According to r²SCAN+rVV10, orthorhombic NpH2Br6 (Pnnm) has an electron density-of-states effective mass of 24 m0, an effective density of states for electrons at T = 300 K of 3e+21 per cm³, a ΔE to next CB (same spin) of 0.00 eV, an effective mass of holes of 9.9 m0, a DOS effective mass m*_DOS (holes) of 9.0 m0 and a hole effective density of states (Nv) at 300 K of 6.7e+20 per cm³.
At the r²SCAN+U level, monoclinic Rb3NpF6 (P2_1/c) shows an average Bader charge of Rb of 0.91 e, an average Bader charge of Np of 2.31 e and an average Bader charge of F of -0.84 e.
At the DFT (r2SCAN) level, orthorhombic ZrMnAl (Amm2) shows a resistivity–mean free path product along the worst axis of 34.7 ×10⁻¹⁶ Ω m² and a charge-current spin polarization Pj of 35 %.
According to PBEsol, with HSE06's band energies, orthorhombic Al5As3Se3 (Pmm2) has an ambipolar mobility μa of 16.3 cm² V⁻¹ s⁻¹.
At the DFT-PBEsol level, tetragonal Hf4RuAg3 (P4/mmm) shows a bulk modulus K of 143 GPa.
At the r²SCAN+rVV10 and r²SCAN level, BiInSe2 (R3m) shows a Froehlich coupling parameter of the electron polaron of 0.557, a polaron binding energy E_pol (electron) of 10 meV, an electron polaron effective mass of 0.28 m0, a Fröhlich coupling constant α for holes of 0.578, a hole polaron binding energy of 10 meV and an effective mass of the hole polaron of 0.30 m0.
According to hybrid DFT (HSE06), orthorhombic FeTeSe (Pmn2_1) has a calculated bandgap energy of 0.00 eV.
According to HISS, orthorhombic In2Al2NP3 (Pmm2) (-1.5% [010] uniaxial strain) has a calculated minimum vertical band gap of 1.307 eV, a strain energy of 2.143 meV/atom and a uniaxial normal stress (compression negative) of -2.351 GPa.
According to DFT (r2SCAN), tetragonal SrCoSn3 (I4mm) has a first-neighbor distance r(Co–Sn) of 2.44 Å and a first-neighbor distance r(Sr–Sn) of 3.39 Å.
According to HSE06 with spin–orbit coupling, monoclinic SnTaO3 (C2) has an undoped thermopower S at 300 K with relaxation time inversely proportional to the DOS of -36 μV/K, an undoped thermopower S at 600 K with relaxation time inversely proportional to the DOS of -91 μV/K and an undoped thermopower S at 900 K with relaxation time inversely proportional to the DOS of -108 μV/K.
According to DFT (r2SCAN), CaMgIn2 (Fm-3m) has a CIELAB lightness L* of 88, an a* of 2, a b* of 22 and a chroma C* of 22.
According to rMS-RPBEl, hexagonal Ta4NbVN6 (P-6) has a D(E) averaged from about 0.4 eV below to about 0.4 eV above EF of 0.184 states/eV per atom.
At the DFT (r2SCAN) level, Nb substituting for Mg in post-perovskite MgGeO3 (Cmcm) (1 in 6) shows a unit-cell parameter a of 2.875 Å, a b lattice parameter of 9.510 Å, a c of 6.972 Å, a mean dopant-site bond length (CN = 8) of 2.272 Å and a relative change in volume per atom of 4.865 %.
According to r²SCAN shifted to the HSE06 gap, triclinic CsPtH2F8 (P-1) has a RI (long-wavelength limit) of 1.57, a high-frequency dielectric constant ε∞ of 2.48, a real refractive index (589 nm) of 1.65, a static electronic birefringence of 0.143, a birefringence at 589 nm of 0.212 and a photon energy at which the direct absorption coefficient reaches 1 μm⁻¹ of 2.58 eV.
At the DFT (r2SCAN) level, monoclinic NaPbF5 (C2/c) shows a valence-band hole effective mass at an angle of 8° to a of 6.2 m0, a hole effective mass along the b axis of 10 m0 and a hole effective mass at 8° from the normal to the ab plane of 44 m0.
According to DFT (r2SCAN), monoclinic Sr2PtIn2 (C2/m) has an occupation n_5d per Pt atom of 9.2, a barycentre of the filled part of the Pt 5d band referenced to the Fermi energy of -3.02 eV, an occupation n_5s per In atom of 1.5, a barycentre of the filled part of the In 5s band referenced to the Fermi energy of -5.37 eV, an occupation n_5p per In atom of 2.5 and a barycentre of the filled part of the In 5p band referenced to the Fermi energy of -1.91 eV.
At the DFT (r2SCAN) level, Ti2Ir3Pt3 (Pmmm) shows a ratio of absorption cross-section to particle volume for a small sphere suspended in water at wavelengths of 400 to 700 nm of 5.7 μm²/μm³ and a ratio of absorption cross-section to particle volume for a small sphere suspended in water at wavelengths of 700 to 1350 nm of 2.7 μm²/μm³.
At the DFT (r2SCAN) level, orthorhombic La3Ni9Si2 (Immm) shows a first-neighbor distance r(Ni–Si) of 2.31 Å, a Ni–Ni nearest-neighbor distance of 2.37 Å and a first-neighbor distance r(La–Ni) of 2.90 Å.
At the DFT (r2SCAN) level, the (213) facet of tetragonal AgCuZnGeTe4 (I-4) shows a specific surface energy of 0.37 J/m2.
According to MACE-MPA-0 (machine-learned potential), monoclinic ordered TiRhMg0.5Zn0.5 (C2/m) has an atomic volume of 15.6 Å^3/atom.
According to PBEsol with spin–orbit coupling, shandite-type Rh3Pb2Se2 has a room-temperature resistivity of 85.0 uOhm cm.
At the DFT (r2SCAN) level, Ni3Ga (I4/mmm) shows an EFG Vzz (Ga) of -0.42 ×10²¹ V/m², a Ga-site field-gradient asymmetry parameter of 0.00, an absolute value of eQV_zz/h at the gallium nucleus of 1.74 MHz and a highest NQR transition frequency for Ga of 0.871 MHz.
According to r²SCAN with spin–orbit coupling, holes in orthorhombic SrMg2CrN4 (Pmn2_1) has a Seebeck coefficient (1e+18 cm⁻³ doping, 300 K) of 611 μV/K, a Seebeck coefficient (1e+19 cm⁻³ doping, 300 K) of 414 μV/K, a Seebeck coefficient (1e+20 cm⁻³ doping, 300 K) of 228 μV/K and a Seebeck coefficient (1e+21 cm⁻³ doping, 300 K) of 115 μV/K.
According to DFT (r2SCAN), hexagonal lead telluride (P6_3/mmc) (initial structure: wurtzite) has a calculated bandgap energy of 1.38 eV. Experimentally, PbTe (rock salt, Fm-3m) has a band gap of 0.19 eV (4 K, earlier experiment).